DFT results

- orthorhombic vanadium palladium arsenide (V2Pd8As) (space group Immm, No. 71): r²SCAN volume 15 Å³ per atom
- orthorhombic rubidium palladium oxide (Rb2PdO2) (space group Cmc21, No. 36): r²SCAN0 volume 18 Å³ per atom
- CsRuO3 (space group R-3m): r²SCAN volume 17 Å³ per atom
- Ba2Mg6SnSi2 (space group Cm): r²SCAN volume 27 Å³ per atom
- C14 Laves phase ScTc2 (space group P63/mmc): r²SCAN volume 17 Å³ per atom
- trigonal Yb2O2Te (space group P-3m1, No. 164), at 3 GPa: r²SCAN volume 17 Å³ per atom
- GeNbO4 (space group P1): r²SCAN volume 14 Å³ per atom
- Ta12WO33 (space group C2): r²SCAN volume 14 Å³ per atom
- michenerite (BiPdTe): r²SCAN volume 25 Å³ per atom
- LaRuCuB2 (space group I-4m2): PET-OMat-S (machine-learned potential) volume 15 Å³ per atom
- monoclinic copper gallium iodide (CuGaI4) (space group C2, No. 5): Hartree-Fock volume 51 Å³ per atom [lab value: CuGaI4 (I-4): volume 35.91 Å³/atom (diffraction)]
- BaCa4Cd (space group P4/mmm), -3% biaxial strain in the (001) plane: AM05 volume 37 Å³ per atom